First-principles data

r2SCAN+rVV10 run on TiSn₂Se₆ in C2/m (remark: doubtful: the gap is so narrow that the bands may be crossed or inverted) finished: calculated minimum direct energy gap = 0.433 eV
DFT-r2SCAN run on Ti₂NbAlC in P4/mmm finished: shear modulus = 76.8 GPa, Young's modulus E = 201 GPa, Poisson's ratio (μ) = 0.31, ρ_calc = 5.09 g cm⁻³, incompressibility K = 175 GPa, universal anisotropy = 1.9
DFT-r2SCAN run on YPtGe in P-6m2 finished: ratio of absorption cross-section to particle volume for a small sphere suspended in water at wavelengths of 400 to 700 nm = 21 μm²/μm³, ratio of absorption cross-section to particle volume for a small sphere suspended in water at wavelengths of 700 to 1350 nm = 7.2 μm²/μm³
r2SCAN+rVV10 run on RbAgAl₂Cl₈ in P3̄ finished: distance to the convex hull = 0.0 meV per atom, E_coh = 3.62 eV atom⁻¹, ρ_calc = 2.80 g cm⁻³
DFT-r2SCAN run on CaCuSn₂ in P2₁/m finished: mean imaginary part of the interband dielectric function from 800 to 2500 nm = 18
r2SCAN+rVV10 run on C₁₀H₁₄NO₅P in P2₁ finished: electric field gradient Vzz at P = -3.91 ×10²¹ V/m², asymmetry parameter of the electric field gradient at P = 0.89, electric field gradient Vzz at N = -8.92 ×10²¹ V/m², asymmetry parameter of the electric field gradient at N = 0.35, magnitude of e²qQ/h at the N site = 4.41 MHz, max. NQR freq. (N) = 3.69 MHz
r2SCAN+rVV10 run on C₂H₄BrN₃ in P2₁/c finished: shear modulus = 7.2 GPa, Young's modulus E = 18.9 GPa, Poisson's ratio (μ) = 0.31, ρ_calc = 2.15 g cm⁻³, incompressibility K = 14.6 GPa, universal anisotropy = 3.2
r2SCAN with HSE06 band edges run on Al₂Ge₂O₇ in C2/c, vacant aluminum site, at the defect's most favorable μ limit (remark: further charges may be stable) finished: formation energy (charge -3, Fermi level at VBM) = 14.48 eV
AMSET without the carriers' screening of phonons (r2SCAN's bands fitted to HSE06's, with spin-orbit coupling) run on Ag₃TaTe₄ in P4̄3m, temperature: 600, bands: hse06, carriers: holes, doping: 19 finished: AMSET hole drift mobility at T = 600 K = 72 cm²/Vs, second-best-axis μp at 600 K computed with AMSET = 72 cm²/Vs, POP share of the total hole scattering rate at 600 K (pure crystal) = 86 %, inverse hole lifetime due to polar phonons in the impurity-free crystal at 600 K = 36.0 per ps, hole mobility at p = 10¹⁹ cm⁻³ and 600 K (AMSET) = 47 cm²/Vs, hole conductivity σp from AMSET (10¹⁹ holes/cm³, 600 K) = 75 S/cm
r2SCAN+rVV10 run on Se-Ge-P-S glass (36 at.% Ge, 7 at.% P and 6 at.% S, balance Se) (remark: a learned potential made the glass) finished: harmonic specific heat at 500 K = 0.345 J/g·K, harmonic specific heat at 600 K = 0.347 J/g·K
r2SCAN + spin-orbit coupling run on Sr2TiSnO6 in C2/m, holes finished: maximum PF/τ at 300 K = 25 ×10¹⁰ W/(m K² s), maximum PF/τ at 600 K = 51 ×10¹⁰ W/(m K² s), maximum PF/τ at 900 K = 63 ×10¹⁰ W/(m K² s)
DFT-r2SCAN run on LiAgVO₄ in Imma finished: heat of formation = -1.8 eV atom⁻¹
DFT-r2SCAN run on Ca2VAsO7 in Cm, +1% uniaxial strain along [100] finished: lowest zone-centre optic mode frequency (negative when imaginary) = 108.0 cm^-1, mean high-frequency relative permittivity = 3.153, polarization-averaged long-wavelength refractive index = 1.776
DFT-HSE06 run on Sc6Au5Ga in Cmmm, (010) surface, 7.1 Å film finished: calculated band gap = 0.0 eV
DFT-PBEsol run on Al4AsP3 in Amm2 finished: atomic volume = 21 Å3/atom
vdW-DF2 run on Mn₃Sn in P6₃/mmc finished: bulk modulus = 82 GPa; vs experiment: bulk modulus 64.5 GPa (hexagonal kagome, antiferromagnetic, single crystal, 300 K, resonant ultrasound spectroscopy)
DFT-r2SCAN run on TaMn4Pt15 in P4/mmm finished: electric field gradient Vzz at Ta = -2.62 ×10²¹ V/m², asymmetry parameter of the electric field gradient at Ta = 0.00, magnitude of e²qQ/h at the Ta site = 201 MHz, max. NQR freq. (Ta) = 43.1 MHz
DFT-PBE run on CaSiN₂ (calcium silicon nitride) in Pbca finished: a = 5.166 angstrom, lattice constant b = 10.280 angstrom, lattice parameter c = 14.865 angstrom; vs experiment: a = 5.123, b = 10.207, c = 14.823 Å (150 K, diffraction, on the paper's own axes)
DFT-r2SCAN run on Ba₃Al₂N₄ in C2/c finished: elastic tensor component C44 = 57.8 GPa, elastic tensor component C55 = 37.1 GPa, elastic tensor component C66 = 40.5 GPa, elastic tensor component C15 = -21.7 GPa, elastic tensor component C25 = 8.2 GPa, elastic tensor component C35 = 0.0 GPa
DFT-HSE06 run on ZrO₂ glass, iodine substitutional on oxygen (remark: this method missed its lab check; a learned potential made the glass; only 2 of 6 sites gave a value) finished: σ of the vertical level E − EV over sites, q = -1 → 0 = 0.29 eV
DFT-r2SCAN run on Tb3Ni6Al2 in Im-3m finished: minimum Ni–Al interatomic distance = 2.46 angstrom, minimum Tb–Ni interatomic distance = 2.77 angstrom
DFT-r2SCAN run on Zr2Ti3S2 in C2/m finished: mean atoms-in-molecules (AIM) basin volume for Zr = 17.4 Å3, mean atoms-in-molecules (AIM) basin volume for Ti = 13.7 Å3, mean atoms-in-molecules (AIM) basin volume for S = 19.4 Å3
BEEF-vdW run on Ti2Bi in I4/mmm, (100) surface, 8.1 Å film (remark: doubtful: it includes the strain energy of another functional's geometry) finished: surface energy per unit area = 1.2 J m⁻²
DFT-r2SCAN run on LaCuSi₃ in I4mm finished: magnitude of e²qQ/h at the Cu site = 3.95 MHz, max. NQR freq. (Cu) = 1.97 MHz
DFT-r2SCAN run on Sr₂PdZn₃ in Fmmm finished: Drude plasma frequency = 4.57 eV, root-mean-square Fermi velocity = 6.59 ×10⁵ m/s, ρ0 × λ = 17.0 ×10⁻¹⁶ Ω m², min. plasma freq. = 3.49 eV, maximum plasma energy ħω_p = 5.12 eV, product of bulk resistivity and mean free path (ρ0λ) along the optimal axis = 14.2 ×10⁻¹⁶ Ω m²
PET-OMat-S (machine-learned potential) run on BaPdS3 in P63/mmc finished: heat of formation = -0.9 eV atom⁻¹
DFT-HSE06 run on Au₁₂In₃Al in P4/mmm finished: calculated band gap = 0.0 eV
DFT-PBEsol run on KMnO₄ (permanganate of potash), (001) film, slab thickness of about 11 Å finished: IP = 7.6 eV
DFT-r2SCAN run on Ba2RhO4 in I41/acd, at 300 K finished: frequency below which phonons contribute 50% of κL = 62 cm^-1, frequency below which phonons contribute 90% of κL = 283 cm^-1
DFT-r2SCAN run on C15 TaCr₂ finished: energy below which phonons contribute half of the electrical resistivity at 77 K = 17 meV
DFT-r2SCAN run on La2Ga3 in Cmce finished: La 5d PDOS at EF (states/eV/La atom) = 0.72, La 4f PDOS at EF (states/eV/La atom) = 0.081, Ga 4s PDOS at EF (states/eV/Ga atom) = 0.036, Ga 4p PDOS at EF (states/eV/Ga atom) = 0.32
DFT-HSE06 run on SnS₁₋ₓSeₓ (x = 0.75) in Pnma, random alloy finished: Ec(Γ) − E_VBM = 1.32 eV, conduction band edge near k = (0, 0.49, 0.12) relative to the VBM = 1.37 eV, conduction band edge near k = (0, 0, 0.16) relative to the VBM = 1.45 eV